Experimental results

- Co (α, hP2, P63/mmc, 2 atoms per cell, 298 K): unit-cell volume (lab-measured) 22.15 Å³
- Bi2Te2SeO10 (C2/c, Z = 4, 173 K, diffraction): unit-cell volume (lab-measured) 890 Å³
- Na4ThW4O16 (I41/a, 100 atoms per cell, 100 K, diffraction): unit-cell volume (lab-measured) 1548 Å³
- Co2Ta (C15, Fd-3m, 24 atoms per cell): unit-cell volume (lab-measured) 307.8 Å³
- In10Pb6S21 (C2/m, Z = 2, diffraction): unit-cell volume (lab-measured) 1667 Å³
- NdP (Fm-3m, Z = 4, diffraction): unit-cell volume (lab-measured) 199 Å³
- KTeOF3 (P42/n, 48 atoms per cell, diffraction): unit-cell volume (lab-measured) 802.2 Å³
- SbSI (Pnma, 12 atoms per cell, powder, 300 K, synchrotron XRD): unit-cell volume (lab-measured) 355.2 Å³
- Mn5Ge3 (D8_8 type, P63/mcm, 16 atoms per cell, 298 K, powder XRD): unit-cell volume (lab-measured) 226.6 Å³
- GdVO4 (I41/amd, Z = 4, 298 K, powder XRD): unit-cell volume (lab-measured) 329.9 Å³
- C11H9N2OS (P-1, Z = 2, 273 K, diffraction): unit-cell volume (lab-measured) 510.5 Å³
- CaSbAu (P63/mmc, Z = 2, diffraction): unit-cell volume (lab-measured) 143.1 Å³
- SrPt4Ge12 (Im-3, Z = 2, powder, 295 K, Guinier X-ray diffraction): unit-cell volume (lab-measured) 649.5 Å³
- C8H6BrNS2 (P21, Z = 2, 100 K, diffraction): unit-cell volume (lab-measured) 446 Å³
- FeTa2O6 (trirutile, P42/mnm, Z = 2, neutron powder diffraction): unit-cell volume (lab-measured) 207.3 Å³
- DyAl2 (MgCu2 type, Fd-3m, 24 atoms per cell, X-ray diffraction): unit-cell volume (lab-measured) 481 Å³
- H4NF (R3c, hexagonal axes, 144 atoms per cell, diffraction): unit-cell volume (lab-measured) 1024 Å³
- CsSrI3 (Cmcm, 20 atoms per cell): unit-cell volume (lab-measured) 940.7 Å³
- MoO3 (Pnma, 16 atoms per cell, diffraction): unit-cell volume (lab-measured) 203 Å³
- C10H9BrRu (P21/m, 42 atoms per cell, 100 K, diffraction): unit-cell volume (lab-measured) 440.6 Å³
- BaMg(CO3)2 (R-3c, hexagonal axes, 60 atoms per cell, single crystal, 293 K, single-crystal X-ray diffraction): unit-cell volume (lab-measured) 733.2 Å³
- MnAlGe (Cu2Sb type, P4/nmm, Z = 2): unit-cell volume (lab-measured) 90.89 Å³
- S12(CS2) (rhombohedral, R-3m, hexagonal axes, 45 atoms per cell, single crystal, X-ray diffraction): unit-cell volume (lab-measured) 1138 Å³
- NaBrO3 (cubic, P213, Z = 4): unit-cell volume (lab-measured) 305.2 Å³
- Zr9Ni11 (I4/m, Z = 2, XRD): unit-cell volume (lab-measured) 645.2 Å³
- Zr5Sb3Zn (Mn5Si3 type, Zn-filled, P63/mcm, 18 atoms per cell): unit-cell volume (lab-measured) 374.5 Å³
- C7H5NO5Sr (P-1, 38 atoms per cell, 293 K, diffraction): unit-cell volume (lab-measured) 388 Å³
- ZnFe2O4 (H1_1 (spinel type), Fd-3m, Z = 8, diffraction): unit-cell volume (lab-measured) 596.9 Å³
- PaSb2 (ZrSiS type, P4/nmm, Z = 2): unit-cell volume (lab-measured) 160.7 Å³
- LiFeSi2O6 (C2/c, Z = 4, 298 K, diffraction): unit-cell volume (lab-measured) 416.8 Å³
- Zr5Si3 (Mn5Si3 type, P63/mcm, 16 atoms per cell): unit-cell volume (lab-measured) 297.5 Å³
- Lu3Fe5O12 (garnet, Ia-3d, Z = 8, 298 K): unit-cell volume (lab-measured) 1847 Å³